Computed values

PrOI(001) (P4/nmm) on a Ge₃N₄(10-10) (P31c) substrate by r2SCAN+rVV10 → W_sep 0.325 J m⁻², shortest distance across the interface 2.91 Å, dipole-induced potential shift at the interface -1.03 eV
monoclinic V₂Cu₅O₁₀ (#14) by r2SCAN+U → theoretical direct band gap 1.52 eV
orthorhombic Bi₂ZnMg₂ (#72), at 300 K by r2SCAN+rVV10 → wavenumber below which vibrational modes carry 50% of the heat current 24 1/cm, wavenumber below which vibrational modes carry 90% of the heat current 54 1/cm
Ag9In2Ga (P4/mmm), neutral In interstitial, 24-atom cell, from the pure elements by r²SCAN (remark: doubtful) → E_f 3.22 eV
orthorhombic Ag₃Zr₂Sc₃ (#71) by r²SCAN → avg. Bader charge (Sc) 1.48 e, avg. Bader charge (Zr) 0.07 e, avg. Bader charge (Ag) -1.53 e
orthorhombic MoSmO₃ (#62) by r2SCAN+U (remark: 4f moments left out) → largest atomic magnetic moment 1.68 μB, saturation magnetic polarisation Js 0.00 T, lowest energy among non-FM spin configurations, referenced to FM -67.1 meV per magnetic atom
tetragonal potassium hydrogen fluoride by HSE → electronic part of the relative permittivity (εel) 1.84, refractive index 1.36, birefringence magnitude 0.025, sub-gap reflectivity R 0.023, high-frequency polarizability α∞ 2.77 Å³ per formula unit [measured: refractive index = 1.354 (single crystal, at 589 nm, in the basal plane)]
orthorhombic Ca₃SbP (#62), at 600 K by r2SCAN+rVV10 → cubic-to-harmonic force ratio in percent at classical thermal displacements 27, % of heat-carrying phonon scattering from 4ph processes 23, percentage contribution of tunneling to thermal conductivity 37
zircon-type thulium orthophosphate by r²SCAN → bulk modulus B0 164 GPa [measured: bulk modulus = 144 GPa (zircon, 300 K, high-pressure XRD)]
tetragonal Ga₆Y (#125) by r2SCAN+rVV10 → calculated density 6.46 g/cm3, decomposition energy ΔEd (compound minus competing phases) -12 meV atom⁻¹, cohesive energy 3.58 eV/atom, total density of states (TDOS) at EF 0.14 per eV per atom
TiCoSb(110) (F-43m) on top of LaYO₃(100) (Pnma) by r2SCAN+rVV10 with HSE06 band edges → valence band offset Ev(film) − Ev(substrate) 3.12 eV, conduction band offset Ec(film) − Ec(substrate) -1.84 eV
Sr6N2BiAs (Fm-3m), on the lattice of Sr6N2BiSb by mBJ → theoretical band gap 1.05 eV